Simulation summary

Nb3N5 (space group Cmcm)
functional: r²SCAN, quasi-harmonic to first order, at constant pressure, with the electrons' part, if any
C_P (r²SCAN, T = 300 K): 147.2 J/(mol K)

KSrBi (space group No. 62)
functional: r²SCAN, quasi-harmonic to first order, at constant pressure, with the electrons' part, if any
C_P (r²SCAN, T = 300 K): 75.3 J/(mol K)

SrTm2O4 (space group No. 62)
functional: r²SCAN, quasi-harmonic to first order, at constant pressure, with the electrons' part, if any
C_P (r²SCAN, T = 300 K): 147.7 J/(mol K)

KSn4Se8 (space group No. 166)
functional: r²SCAN+rVV10, quasi-harmonic to first order, at constant pressure, with the electrons' part, if any
C_P (r²SCAN, T = 300 K): 318 J/(mol K)

Ba2In2O4(O2) (space group No. 38)
functional: r²SCAN, quasi-harmonic to first order, at constant pressure, with the electrons' part, if any
C_P (r²SCAN, T = 300 K): 218 J/(mol K)

Ta2GaC MAX phase
functional: r²SCAN, quasi-harmonic to first order, at constant pressure, with the electrons' part, if any
C_P (r²SCAN, T = 300 K): 85.2 J/(mol K)

HfTaC2 (space group R-3m)
functional: r²SCAN, quasi-harmonic to first order, at constant pressure, with the electrons' part, if any
C_P (r²SCAN, T = 300 K): 76.0 J/(mol K)

Nb3Au (space group Pm-3n)
functional: r²SCAN, quasi-harmonic to first order, at constant pressure, with the electrons' part, if any
C_P (r²SCAN, T = 300 K): 101.2 J/(mol K)

Mn6Ga2C (space group No. 225)
functional: r²SCAN, quasi-harmonic to first order, at constant pressure, with the electrons' part, if any
C_P (r²SCAN, T = 300 K): 206.1 J/(mol K)

Sc3Ir (space group No. 62)
functional: r²SCAN, quasi-harmonic to first order, at constant pressure, with the electrons' part, if any
C_P (r²SCAN, T = 300 K): 98.0 J/(mol K)

Ag2Au3 (space group P4/m)
functional: r²SCAN, quasi-harmonic to first order, at constant pressure, with the electrons' part, if any
C_P (r²SCAN, T = 300 K): 129.5 J/(mol K)

BaLaGaO4 (space group No. 19)
functional: r²SCAN, quasi-harmonic to first order, at constant pressure, with the electrons' part, if any
C_P (r²SCAN, T = 300 K): 147.7 J/(mol K)

Tm3Au3Sb4 (space group I-43d)
functional: r²SCAN, quasi-harmonic to first order, at constant pressure, with the electrons' part, if any
C_P (r²SCAN, T = 300 K): 250 J/(mol K)

BeGaBO4 (space group No. 148)
functional: r²SCAN, quasi-harmonic to first order, at constant pressure, with the electrons' part, if any
C_P (r²SCAN, T = 300 K): 100.8 J/(mol K)

Nd3Te4 (space group No. 139)
functional: r²SCAN, quasi-harmonic to first order, at constant pressure, with the electrons' part, if any
C_P (r²SCAN, T = 300 K): 175.0 J/(mol K)

Ba6Mg23 (space group No. 225)
functional: r²SCAN, quasi-harmonic to first order, at constant pressure, with the electrons' part, if any
C_P (r²SCAN, T = 300 K): 719 J/(mol K)

PbMg7Sc16O32 (space group No. 215)
functional: r²SCAN, quasi-harmonic to first order, at constant pressure, with the electrons' part, if any
C_P (r²SCAN, T = 300 K): 1081 J/(mol K)

Ba3(AsO4)2 (space group No. 166)
functional: r²SCAN, quasi-harmonic to first order, at constant pressure, with the electrons' part, if any
C_P (r²SCAN, T = 300 K): 261 J/(mol K)
expt.: heat capacity 257.2 J/(mol K) (298.15 K)

Cu6Sn5 (space group No. 15)
functional: r²SCAN, quasi-harmonic to first order, at constant pressure, with the electrons' part, if any
C_P (r²SCAN, T = 300 K): 277 J/(mol K)
expt.: heat capacity 278.9 J/(mol K) (polycrystal, 295 K, differential scanning calorimetry)

La3Ni2B2N3 (space group I4/mmm)
functional: r²SCAN, quasi-harmonic to first order, at constant pressure, with the electrons' part, if any
C_P (r²SCAN, T = 300 K): 213 J/(mol K)

CoPt3 (space group No. 221)
functional: r²SCAN, quasi-harmonic to first order, at constant pressure, with the electrons' part, if any
C_P (r²SCAN, T = 300 K): 100.4 J/(mol K)

CaO2 (space group No. 15)
functional: r²SCAN, quasi-harmonic to first order, at constant pressure, with the electrons' part, if any
C_P (r²SCAN, T = 300 K): 60.9 J/(mol K)

ZnGa2SnAs4 (space group No. 82)
functional: r²SCAN+rVV10, quasi-harmonic to first order, at constant pressure, with the electrons' part, if any
C_P (r²SCAN, T = 300 K): 188.0 J/(mol K)

Mg2Si (space group No. 225)
functional: r²SCAN, quasi-harmonic to first order, at constant pressure, with the electrons' part, if any
C_P (r²SCAN, T = 300 K): 68.4 J/(mol K)
expt.: heat capacity 68.01 J/(mol K) (300 K)

YRuO4 (space group No. 14)
functional: r²SCAN, quasi-harmonic to first order, at constant pressure, with the electrons' part, if any
C_P (r²SCAN, T = 300 K): 115.8 J/(mol K)

Zn2SiO4-III
functional: r²SCAN, quasi-harmonic to first order, at constant pressure, with the electrons' part, if any
C_P (r²SCAN, T = 300 K): 123.2 J/(mol K)
expt.: Zn2SiO4 (willemite, R-3): heat capacity 123.3 J/(mol K) (298 K)

NaScHfO4 (space group No. 26)
functional: r²SCAN, quasi-harmonic to first order, at constant pressure, with the electrons' part, if any
C_P (r²SCAN, T = 300 K): 140.0 J/(mol K)

delafossite YCuO2 (space group No. 166)
functional: r²SCAN, quasi-harmonic to first order, at constant pressure, with the electrons' part, if any
C_P (r²SCAN, T = 300 K): 81.6 J/(mol K)

HgBeS2 (space group I-42d)
functional: r²SCAN, quasi-harmonic to first order, at constant pressure, with the electrons' part, if any
C_P (r²SCAN, T = 300 K): 85.2 J/(mol K)

Hf2PbC (space group No. 194)
functional: r²SCAN, quasi-harmonic to first order, at constant pressure, with the electrons' part, if any
C_P (r²SCAN, T = 300 K): 88.8 J/(mol K)

AgTa4S8 (space group No. 194)
functional: r²SCAN, quasi-harmonic to first order, at constant pressure, with the electrons' part, if any
C_P (r²SCAN, T = 300 K): 296 J/(mol K)

AlN (space group No. 216)
functional: r²SCAN, quasi-harmonic to first order, at constant pressure, with the electrons' part, if any
C_P (r²SCAN, T = 300 K): 30.0 J/(mol K)
expt.: AlN (P63mc): heat capacity 30.6 J/(mol K) (ceramic)